Formula; Symmetry; Case; observed; Theory; Remark; Result
Ir2CoAl; P4/mmm; -; -; r2SCAN; -; "largest atom-resolved magnetic moment 2.30 μ_B; volume magnetization μ_0M 0.67 T; magnitude of the spin polarization at the Fermi level 51 %; E(lowest non-FM order) − E(FM) 87 meV per magnetic atom"
BrF2Na; R-3m; (0001) biaxial strain, ε_∥ = -3.6%, ε_⊥ = 0; -; PBEsol; -; computed E_g 1.22 eV
CaCrO4(101) (I4_1/amd)/PtAs2(110) (Pa-3) interface; -; -; -; r2SCAN+rVV10; -; "W_sep 0.44 J/m²; shortest nearest-neighbour distance across the interface 1.89 Å; interface dipole potential 1.61 eV"
TlErSe2; R-3m; -; -; r2SCAN + SOC; -; intrinsic electrical conductivity divided by the relaxation time at 900 K 0.0032 ×10¹⁸ per Ω m s
Bi3In3Sc10; P-62m; -; -; r2SCAN; -; "resistivity × MFP, worst axis 75.7 ×10⁻¹⁶ Ω m²; spin polarization of the current 14 %"
Cs2Si4Sr; P2_13; -; -; HSE06; -; "computed E_g (direct) 2.39 eV; computed energy gap including spin-orbit interaction 2.35 eV"
β-Ga2O3; C2/m; N on O's site next to a vacancy of Ga; -; HSE06; N_O–v_Ga can rearrange into a lower defect; "(4+/3+) transition level above the valence band 1.73 eV; (4+/3+) transition level below the conduction band 2.45 eV"
cubic perovskite CaNbO3; Pm-3m; -; -; PBEsol; -; E_form -2.81 eV per atom
Bi4O7; P-1; interstitial H; -; r2SCAN with HSE06 band edges; further charges may be stable; "(+/-) transition level above the valence band 1.29 eV; (+/-) transition level below the conduction band 0.90 eV"
Rh(001) on ThO2(111) (fluorite structure); -; -; -; r2SCAN+rVV10; -; interface distance d_int 1.76 Å
BaNiO5Tb2; Immm; -; -; r2SCAN; -; mean combined spin moment of each Ni atom and the polarization it induces 1.91 μ_B
Br2Cs2Se2U; I4/mmm; -; -; HSE06; -; computed E_g 1.98 eV
W(100) contact to 1L-SnSe; -; -; -; r2SCAN+rVV10; the sheet didn't stay whole; "unrelaxed work of adhesion 4.384 J/m²; vertical distance between the monolayer and the surface 1.804 Å; WF of the contact 4.197 eV; vacuum-level shift ΔE_vac upon sheet adsorption 0.358 eV"
CaNi3; R-3m; -; -; r2SCAN; metallic, and in good metals electrons carry most of the heat; "B/G 2.16; v_l 5.45 km s⁻¹; transverse elastic wave velocity v_t 2.92 km s⁻¹; mean sound velocity v_m 3.26 km s⁻¹; Debye temperature T_D 401 K; amorphous limit of the lattice thermal conductivity 1.1 W/m-K"
N5Nb5O14Sr10; C2/m; -; -; r2SCAN; -; "plasma frequency 1.78 eV; rms electron group velocity at E_F 5.60 ×10⁵ m/s; λ × ρ_0 91.9 ×10⁻¹⁶ Ω m²; lowest plasma frequency ω_p 0.03 eV; max. plasma freq. 2.71 eV; ρλ product along the best axis 43.1 ×10⁻¹⁶ Ω m²"
Ca3Cm2Sb3O14; P-1; -; -; r2SCAN; -; density of electronic states at ε_F 0.049 per eV per atom
O4SnW; Pnna; (100) biaxial strain, ε = +0.75%; unstrained O4SnW (Pnna): volume = 13.65 Å³/atom (diffraction); PET-OMAD-S (machine-learned potential); -; cell volume per atom 13.7 Å^3/atom
Ru3Ti2Y; P4/mmm; 99Ru Mössbauer spectrum; -; r2SCAN; -; average isomer shift relative to Ru metal -0.03 mm/s
SrFI/MoTeSe vdW heterojunction; -; -; -; r2SCAN+rVV10 with HSE06 band edges; this method failed a lab check: barrier for holes; valence-band edge of MoTeSe above that of SrFI 1.47 eV
BiCaSc; I4/mmm; -; -; r2SCAN+rVV10; -; "Sc quadrupolar coupling constant C_Q (absolute value) 19.9 MHz; highest-frequency Sc NQR line 4.11 MHz; principal EFG component V_zz at the Bi site 0.23 ×10²¹ V/m²; electric field gradient asymmetry η at the bismuth nucleus 0.00; Bi quadrupolar coupling constant C_Q (absolute value) 2.30 MHz; highest-frequency Bi NQR line 0.384 MHz"
K4P2S6·4H2O; P2_1/c; -; -; r2SCAN; -; "mean force-constant self-term for K 32 N/m; mean force-constant self-term for H 260 N/m; mean force-constant self-term for P 378 N/m; mean force-constant self-term for O 532 N/m; mean force-constant self-term for S 135 N/m"
monoclinic copper difluoride; -; (110)-oriented surface, terminated by half a plane of F over half a plane of Cu, half a plane of F and Cu, from the bulk band edges; -; r2SCAN; -; valence band maximum below the vacuum level 7.16 eV
Ir2O7Sc2; Fd-3m; -; -; r2SCAN; -; "Curie transition temperature 140 K; T_ord (mean field) 296 K; Curie-Weiss temperature θ_CW 296 K; spin wave (SW) bandwidth W_SW 222 meV"
LaNiPt2; P4/mmm; -; -; PET-OMat-S (machine-learned potential); -; cell volume per atom 18.0 Å^3/atom